Simulation summary

| Crystal | Space group | Case | Functional | Remark | Result | experimental value |
|---|---|---|---|---|---|---|
| Ru₄Rh₅ intermetallic | I4/mmm, tetragonal | (100) surface | r2SCAN | - | surface energy γ 2.79 J m-2 | - |
| cesium lead bromide CsPbBr₃ | P4/mbm, tetragonal | - | LDA | - | m_h* (harmonic average over directions) 0.229 m_0 | CsPbBr3 (Pnma): hole mass 0.24 m_e (single crystal, angle-resolved photoelectron spectroscopy) |
| P63/mmc Ta2AlC(0001) on R-3m RbHoSe2(0001) | - | - | r²SCAN+rVV10 | this method failed a lab check: work of separation | W_sep 0.388 J m-2 | - |
| Rh2SnSb | P21/m | - | r2SCAN | - | rhodium 4d density of states at the Fermi energy per eV per rhodium atom 0.18; tin 5s density of states at the Fermi energy per eV per tin atom 0.019; tin 5p density of states at the Fermi energy per eV per tin atom 0.14; antimony 5s density of states at the Fermi energy per eV per antimony atom 0.029; antimony 5p density of states at the Fermi energy per eV per antimony atom 0.13 | - |
| PdAg₅ intermetallic | Cmmm, orthorhombic | (131) surface | r2SCAN | - | surface energy γ 1.01 J m-2 | - |
| gold tin antimonide Au₄SnSb | F4̄3m, cubic | - | r2SCAN | - | D(E_F) 0.29 per eV per atom | - |
| Pbcn W2C(101) on F-43m ScPtSb(110) | - | - | r²SCAN+rVV10 | - | closest atomic contact across the interface 2.23 Å; interfacial dipole 0.427 eV | - |
| Im-3m Fe(110) on I-42d AgAlTe2(110) | - | - | r²SCAN+rVV10 | - | closest atomic contact across the interface 2.38 Å; interfacial dipole 0.46 eV | - |
| ZnCu₂GeSe₂S₂ | Pmn2₁, orthorhombic | - | r²SCAN+rVV10 | - | total magnetic moment per atom 0.00 Bohr magnetons per atom | - |
| K2BiUO6 | P4/m | - | r²SCAN shifted to the HSE06 gap | - | long-wavelength refractive index 2.19; high-frequency dielectric constant 4.78; optical constant n at 589 nm 2.35; Δn(λ → ∞) 0.003; Δn at 589 nm 0.034; direct absorption onset at α = 1 μm⁻¹ 2.15 eV | - |
| ordered Ga₀.₅Al₀.₅As₀.₂₅Sb₀.₇₅ | P3m1, trigonal | (112̄0)-plane biaxial strain: +1% | r2SCAN | - | volume 28.1 Å³ per atom | - |
| rocksalt TiN | - | - | r²SCAN, harmonic | without LO-TO splitting | highest-frequency Γ mode without LO–TO splitting 522 cm-1 | - |
| amorphous aluminum phosphorus silicon oxide (P/(Al+P+Si) = 0.25, Si/(Al+P+Si) = 0.08) | - | - | r2SCAN | a learned potential made the glass | static relative permittivity 5.707 | - |
| Fe₂C₂N₃H₃F₅ | C2/c, monoclinic | - | r2SCAN | without LO-TO splitting | highest-frequency Γ mode without LO–TO splitting 3319 cm-1 | - |
| VFe₄Pt intermetallic | F4̄3m, cubic | - | r2SCAN | - | interband ε_2 at 0.5 eV 40; interband ε_2 at 0.75 eV 56; interband ε_2 at 1 eV 76; interband ε_2 at 1.25 eV 41; interband ε_2 at 1.5 eV 34; interband ε_2 at 2 eV 24 | - |
| indium bismuth arsenide In₈BiAs₇ | F4̄3m, cubic | - | r2SCAN | - | E_f -0.33 eV per atom | - |
| cubic PdCu₃(111) covered by hexagonal Ru(0001) | - | - | r²SCAN+rVV10 | - | W_sep 4.32 J m-2; closest atomic contact across the interface 2.66 Å; contact potential difference Φ(film) − Φ(substrate) 0.35 eV | - |
| calcium ruthenium platinum nitride Ca₂RuPtN | P4/mmm, tetragonal | - | r2SCAN | - | reflectance at a wavelength of 450 nm 47 %; reflectance at a wavelength of 550 nm 61 %; reflectance at a wavelength of 633 nm 74 %; reflectance at a wavelength of 650 nm 75 % | - |
| EuPaO4 | R-3m | - | r2SCAN | - | effective mass of conduction electrons within the a–b plane 9.4 m_0; conduction-band effective mass along c 7.5 m_0 | - |
| FeCo5 | Cmmm | - | r2SCAN | - | average Bader volume of Fe 10.6 Å^3; average Bader volume of Co 11.2 Å^3 | - |
| lanthanum scandium chromium sulfide La₂ScCrS₆ | P2₁/c, monoclinic | (010) surface, outermost layer S, subsurface S and La | r2SCAN | - | local magnetic moment of the topmost Cr atoms 2.61 μB | - |
| ordered In₀.₅Al₀.₅TeI₀.₅Br₀.₅ | P3m1, trigonal | - | DD-RSH-CAM with spin-orbit coupling | - | calculated lowest direct band-to-band transition energy minus band gap in DD-RSH-CAM 0.20 eV | - |
| Ba₃SiN₃ | Cmce, orthorhombic | - | HSE06 | - | calculated E_g 0.00 eV | - |
| Li2CdGeSe2Te2 | Fmm2 | -1% biaxial strain in the (010) plane | PET-OMat-S+D3(BJ) (machine-learned potential) | - | volume 26.4 Å³ per atom | - |
| nickel gallium oxide Ni₂GaO₄ | Fd3̄m, cubic | - | r²SCAN+U | - | dω/dP of the highest-frequency phonon 5.2 cm-1/GPa; −∂ln ν/∂ln V for the topmost phonon mode 1.53; minimum of −∂ln ω_i/∂ln V over modes with ω_i ≥ 50 cm-1 -0.44; bulk modulus B 203 GPa | - |
| PdCu₉Au₂ intermetallic | P4/mmm, tetragonal | - | r2SCAN | - | palladium 4d occupation number per atom 9.5; occupied Pd 4d band centre relative to E_F -3.15 eV; copper 3d occupation number per atom 9.8; occupied Cu 3d band centre relative to E_F -2.67 eV; gold 5d occupation number per atom 9.7; occupied Au 5d band centre relative to E_F -5.26 eV | - |
| Zr₂PtZn₁₆ intermetallic | R3m, rhombohedral | - | r2SCAN | - | average Bader volume of Zr 16.5 Å^3; average Bader volume of Pt 21.0 Å^3; average Bader volume of Zn 14.1 Å^3 | - |
| barium tin telluride Ba₂SnTe₃ | P3̄m1, trigonal | - | r2SCAN | - | lowest ω_opt(Γ) (< 0 if imaginary) 22.71 cm-1 | - |
| magnesium nickel germanide Mg₅Ni₆Ge | Immm, orthorhombic | - | r2SCAN | - | interband ε_2 at 0.5 eV 62; interband ε_2 at 0.75 eV 26; interband ε_2 at 1 eV 20; interband ε_2 at 1.25 eV 17; interband ε_2 at 1.5 eV 14; interband ε_2 at 2 eV 11 | - |
| FeB-type PtNd | - | - | r2SCAN | - | neodymium 5d occupation number per atom 2.1; occupied Nd 5d band centre relative to E_F -2.67 eV; platinum 5d occupation number per atom 9.0; occupied Pt 5d band centre relative to E_F -3.30 eV | - |
| samarium indium sulfide Sm₃InS₆ | Pnnm, orthorhombic | - | r²SCAN shifted to the HSE06 gap | 4f levels left out | calculated onset energy in excess of the band gap E_g 0.58 eV; direct absorption onset at α = 10 μm⁻¹ 3.32 eV; direct optical absorption coefficient α at λ = 589 nm 0.36 per μm; maximum theoretical PV efficiency for a 0.5-micrometer-thick absorber (direct absorption only) 14.1 % | - |
| hexagonal La₂O₂S | P3̄m1, trigonal | - | r²SCAN+rVV10 | - | volume 19.7 Å³ per atom | volume 19.70 Å³/atom (diffraction) |